DFT results

PbMnBr2I2 (space group C2/m) / r2SCAN+D3(BJ) / calculated Eg: 2.5 eV
TiV5Sn2 (space group P-4m2, tetragonal) / r²SCAN / calculated Eg: 0.0 eV
NdZnAsO (space group R-3m, rhombohedral) / HSE06 (remark: 4f levels left out) / calculated Eg: 1.6 eV [observed: NdZnAsO (P4/nmm): band gap = 1.9 eV (optical)]
Li4Pb3O8 (space group R-3m, rhombohedral) / HSE06 / calculated Eg: 2.4 eV
CrNbO4 (space group I-4m2, tetragonal) / r2SCAN+U / calculated Eg: 0.8 eV [observed: CrNbO4 (alloy, P42/mnm): band gap = 2.39 eV (UV-vis diffuse reflectance)]
Mg2Cd3Te5 (space group R3m), -3% biaxial strain in the (10-10) plane, other dimensions held / DD-r2SCANH / calculated Eg: 2.5 eV [observed: Cd0.6Mg0.4Te (alloy, F-43m): band gap = 2.35 eV (film, 5 K)]
RbSc5Te8 (space group C2/m, monoclinic) / r2SCAN0 / calculated Eg: 2.0 eV
γ′-AlCo3, biaxial ε∥ = +3%, (001) plane / HLE17 / calculated Eg: 0.0 eV
Tl3NbS4 (space group I-43m) / DD-RSH-CAM with spin-orbit coupling / calculated Eg: 3.0 eV [observed: band gap = 2.58 eV]
CaMgMnF6 (space group P-31c, trigonal) / HSE06 / calculated Eg: 6.1 eV
ordered Ge0.5Si0.5O2 (space group Fdd2, orthorhombic), +1.5% axial strain in the [001] direction / r2SCAN0 / calculated Eg: 7.5 eV
CoAl2SO8 (space group Cmmm, orthorhombic), biaxial ε∥ = +0.8%, (001) plane / PBEsol / calculated Eg: 0.0 eV
WSSe (space group R3m, rhombohedral), biaxial ε∥ = +0.5%, (0001) plane / rev-vdW-DF2 / calculated Eg: 0.9 eV [observed: WSSe (R3m): optical gap = 1.84 eV (film, 1 layer, photoluminescence band centre)]
Cs3AcU2Se6 (space group C2/m, monoclinic) / r2SCAN+rVV10 / calculated Eg: 0.2 eV
ordered Hf0.5Zr0.5CoH3 (space group Amm2, orthorhombic) / r²SCAN / calculated Eg: 0.0 eV
C7H8S (space group P2_1, monoclinic) / rMS-RPBEl / calculated Eg: 4.1 eV
Sr4AlMoO8 (space group Cmmm, orthorhombic) / HSE06 / calculated Eg: 1.4 eV
Bi2FeGaO6 (space group P1, triclinic) / HSE06 / calculated Eg: 3.2 eV
C12H18O5 (space group P-1, triclinic) / HSE06 / calculated Eg: 4.4 eV
Ge2BiNbO6 (space group R3, rhombohedral) / vdW-DF-C09 / calculated Eg: 1.7 eV
KSbSe2 (space group P-1, triclinic), structure relaxed with r2SCAN+rVV10 / HSE06 with spin-orbit coupling / calculated Eg: 2.0 eV
HfTi2PdNi3P4 (space group Pm, monoclinic), biaxial ε∥ = +2%, (001) plane / HSE06 / calculated Eg: 0.0 eV
BaLaAlSiO6 (space group F-43m) / HSE06 / calculated Eg: 5.7 eV
ScZrZn2 (space group Cmcm, orthorhombic) / HSE06 / calculated Eg: 0.0 eV
Mg2TiO4 (space group Pbam, orthorhombic) / HSE06 / calculated Eg: 4.2 eV
Sr3N2 (space group C2/m, monoclinic), +3% axial strain along [100] at fixed cross-section / HSE06 / calculated Eg: 1.3 eV
BaMn2Sb2O (space group P4/mmm), on the lattice of BaMn2As2O / HSE06 / calculated Eg: 0.0 eV
LiNiAl2 (space group P63/mmc) / r²SCAN / calculated Eg: 0.0 eV
CsSbSe2 (space group P21/c), on the r2SCAN+rVV10 structure / an optimally tuned hybrid with spin-orbit coupling / calculated Eg: 2.3 eV
Na2InNbO4 (space group I-42m, tetragonal) / LDA / calculated Eg: 2.7 eV
NbTe4 (space group P4/mcc, tetragonal), +2.25% axial strain in the [001] direction / PBEsol / calculated Eg: 0.0 eV [observed: unstrained NbTe4 (P4/mcc): band gap = 0 eV (metallic, no gap)]
1T-HfS2 / LDA / calculated Eg: 0.6 eV [observed: band gap = 1.96 eV (indirect)]